LaAg2BiO2Se2 (P4mm, No. 99) was studied in DFT (r2SCAN), where its r2SCAN band gap before spin-orbit correction equals 0.74 eV.
Within DFT (r2SCAN), PdCu2Zn (P4/mmm, No. 123) is found to have an average Bader volume of Pd of 16.1 Å3, an average Bader volume of Cu of 11.8 Å3 and an average Bader volume of Zn of 11.3 Å3.
Within LAK, cubic Laves phase ZrCo2 is found to have a V/N of 15 A^3/atom. Experimentally, it has a volume of 13.89 Å³/atom (diffraction).
AlGa3N2Sb2 (P3m1) was studied in DFT (PBEsol), where its density of states within about 0.2 eV of the Fermi energy equals 0.356 states/eV per atom.
Zr3CoAu (C2/m, No. 12) was studied in DFT (r2SCAN), where its unscreened intraband plasma energy equals 2.37 eV, its unscreened plasma energy (minimum over polarisation directions) equals 2.04 eV, its ħω of the lowest plasmon equals 14.76 eV, its plasmonic figure of merit −ε′/ε″ at 633 nm equals 0.20, its solar absorptivity of the opaque material equals 39 % and its fraction of daylight transmitted by a 10-nm-thick film equals 21 %.
The (P_Si + P_Si) complex in zinc-blende Si0.5Ge0.5 (F-43m, No. 216) (ordered mixed crystal) was studied in hybrid DFT (HSE06) (remark: P_Si–P_Si can rearrange into a lower defect; shallow levels aren't counted), where its lowest stable charge state q_min equals 1 e.
Cs2LiPuCl6 (Fm-3m, No. 225) was studied in r²SCAN+rVV10, where its density of states effective mass for electrons equals 10 mₑ, its effective density of states in the conduction band at room temperature equals 8.1e+20 per cm³, its separation between the lowest conduction band and the next one of the same spin equals 0.00 eV, its ΔE from CBM to opposite-spin CBM equals 1.65 eV, its effective hole mass for density of states calculations equals 25 mₑ and its effective density of states in the valence band at room temperature equals 3.2e+21 per cm³.
ThHf2N4 (Cmcm, No. 63) was studied in DFT (r2SCAN), where its volume-specific absorption cross-section σ_abs/V of a small sphere in H₂O (400–700 nm) equals 3.8 μm²/μm³ and its volume-specific absorption cross-section σ_abs/V of a small sphere in H₂O (700–1350 nm) equals 1.3 μm²/μm³.
KNa2CrF6 (P21/c, No. 14) was studied in r²SCAN+U, where its K-site Vzz equals -4.17 ×10²¹ V/m², its K-site field-gradient asymmetry parameter equals 0.37, its absolute value of the nuclear quadrupole coupling constant of potassium equals 6.09 MHz, its frequency of the uppermost K NQR line equals 3.11 MHz, its Na-site Vzz equals -0.90 ×10²¹ V/m² and its Na-site field-gradient asymmetry parameter equals 0.35.
MgNb3Ir2NiIn2 (Amm2, No. 38) (in the unit cell of MgZr3Ir2NiIn2) was studied in HSE12s, where its density of states within about 0.2 eV of the Fermi energy equals 0.411 states/eV per atom.
Li3B7O12 (P-1, No. 2) was studied in DFT (r2SCAN) (remark: without LO-TO splitting), where its top zone-centre optical mode equals 1503 cm⁻¹.
Within DFT (PBEsol), Pb substituting for Ge in Cu2GeS3 (Imm2) (1 in 5) is found to have a density of states within about 0.4 eV of the Fermi energy of 0.260 states/eV per atom.
Within r²SCAN+rVV10, FrAgSnCl2F4 (C2, No. 5) is found to have a V/N of 25 A^3/atom.
Within r²SCAN+rVV10, La2MgPtSe5 (Pc) is found to have a magnetic moment of 0.0 μ_B/atom.
Within r²SCAN with HSE06 band edges, V_S in AuGaS2 (Cc, No. 9) (crystallographic site 4a located at 0.26, 0.17, 0.77) (remark: further charges may be stable) is found to have an emission FWHM at room temperature for hole capture in charge state -1 of 0.34 eV.
SnSi4C (Imm2, No. 44) was studied in SCAN, where its density of states within about 0.2 eV of the Fermi energy equals 0.118 states/eV per atom.
Within strained cells' stresses (r²SCAN+rVV10), CdInAlTe4 (I-4) is found to have an input longitudinal modulus for the AMSET calculation of 54 GPa.
ZnGa2Po4 (Ama2, No. 40) was studied in DFT (PBEsol), where its V/N equals 32 A^3/atom.
AlPd2 (I4/mmm, No. 139) (in the unit cell of AlAu2) was studied in hybrid DFT (HSE06), where its min. optical phonon freq. at Γ (imag. as negative) equals 87.47 cm⁻¹.
ordered Sn0.25Si0.75 (Pmmn, No. 59) was studied in r²SCAN+rVV10, where its V/N equals 23 A^3/atom.
Within DFT (PBEsol), KPtP (Pnma, No. 62) is found to have a formation enthalpy of -0.5 eV atom⁻¹.
HfGeO4 (I41/a, No. 88) was studied in HSE06 with spin-orbit coupling where it matters, at 300 K, where its n-type DOS effective mass md* at the HSE06 level equals 2.38 mₑ.
Within DFT (r2SCAN), Ca2ZnAl (P4/mmm, No. 123) is found to have a volume-specific absorption cross-section σ_abs/V of a small sphere in H₂O (400–700 nm) of 23 μm²/μm³ and a volume-specific absorption cross-section σ_abs/V of a small sphere in H₂O (700–1350 nm) of 8.4 μm²/μm³.
Within r²SCAN+rVV10, a film of CaIn2P2 (0001) on BaSnO3 (100), lattice match 2 is found to have a W_sep of 1.52 J m-2, a closest atomic contact across the interface of 2.12 Å and an interfacial dipole of 0.447 eV.